We ran PBEsol on ZnPbF6 (R-3) (remark: without LO-TO splitting) and found that its highest zone-center phonon is 522 cm-1. We ran PET-OMAD-S (machine-learned potential) on Ba2IrCu (R3m) (+0.75% biaxial strain in the (0001) plane) (remark: without LO-TO splitting) and found that its highest zone-center phonon is 184 cm-1. We ran PBEsol on Mg2RhAl3 (R-3m) (remark: without LO-TO splitting) and found that its highest zone-center phonon is 464 cm-1. We ran rev-vdW-DF2 on TeAsBr (P3m1) (remark: without LO-TO splitting) and found that its highest zone-center phonon is 228 cm-1. We ran PBEsol on Ag2CoNiAl4 (P4mm) (remark: without LO-TO splitting) and found that its highest zone-center phonon is 376 cm-1. When Ag2ZnSnTe2S2 (Fmm2) is calculated with r2SCAN+rVV10 (remark: without LO-TO splitting), the highest zone-center phonon is 294 cm-1. When Y5ScAl4 (P4/mmm) is calculated with PET-MAD-S 1.6 (machine-learned potential) (remark: without LO-TO splitting), the highest zone-center phonon is 238 cm-1. When Ba2Zn5O7 (Cmc21) is calculated with r2SCAN (remark: without LO-TO splitting), the highest zone-center phonon is 697 cm-1. We ran SevenNet-l3i5 (machine-learned potential) on Mn3Cu11 (C2/m) (remark: without LO-TO splitting) and found that its highest zone-center phonon is 262 cm-1. We ran r2SCAN on barium metatantalate (P4/mmm) (on the lattice of SrTa2O6) (remark: without LO-TO splitting) and found that its highest zone-center phonon is 948 cm-1. When CdHg5S2Se4 (P1) (-1% biaxial strain in the (001) plane) is calculated with PBEsol (remark: without LO-TO splitting), the highest zone-center phonon is 269 cm-1. We ran r2SCAN on Co4Sn (R-3m) (remark: without LO-TO splitting) and found that its highest zone-center phonon is 252 cm-1. We ran PBEsol on ordered Cd0.5Zn0.5S (P-4m2) (+1.6% uniaxial strain along [001]) (remark: without LO-TO splitting) and found that its highest zone-center phonon is 307 cm-1. We ran r2SCAN on K2NaAlO3 (Cmme) (remark: without LO-TO splitting) and found that its highest zone-center phonon is 806 cm-1. We ran SevenNet-0 (machine-learned potential) on ordered Sr0.75Ca0.25H2 (I4/mmm) (remark: without LO-TO splitting) and found that its highest zone-center phonon is 1001 cm-1. We ran PBEsol on Sc2ZnAl3 (R-3m) (+0.75% biaxial strain in the (0001) plane) (remark: without LO-TO splitting) and found that its highest zone-center phonon is 439 cm-1. We ran HSE06 on ZrAuGa (F-43m) (remark: without LO-TO splitting) and found that its highest zone-center phonon is 198 cm-1. We ran MACE-MPA-0 (machine-learned potential) on Mg2PbGeP4 (I-4) (on the lattice of Mg2PbGeAs4) (remark: without LO-TO splitting) and found that its highest zone-center phonon is 275 cm-1. We ran r2SCAN on CaYPt2 (P4/mmm) (-1.5% uniaxial strain along [001]) (remark: without LO-TO splitting) and found that its highest zone-center phonon is 242 cm-1. When indium phosphide (+1% biaxial strain in the (110) plane) is calculated with LDA (remark: without LO-TO splitting), the highest zone-center phonon is 303 cm-1. Experiment gives unstrained InP (zinc blende, F-43m) a highest zone-centre phonon of 305 cm⁻¹ (single crystal, 300 K, Raman scattering). We ran PBEsol on MgLaPt2P2 (P-3m1) (remark: without LO-TO splitting) and found that its highest zone-center phonon is 326 cm-1. We ran PET-MAD-S 1.6 (machine-learned potential) on YScNb2Ge2 (P4mm) (remark: without LO-TO splitting) and found that its highest zone-center phonon is 237 cm-1. We ran PET-OMat-S (machine-learned potential) on hcp In (P63/mmc) (remark: without LO-TO splitting) and found that its highest zone-center phonon is 100 cm-1. We ran PET-OMat-S (machine-learned potential) on CaAgYZn (P4mm) (remark: without LO-TO splitting) and found that its highest zone-center phonon is 174 cm-1.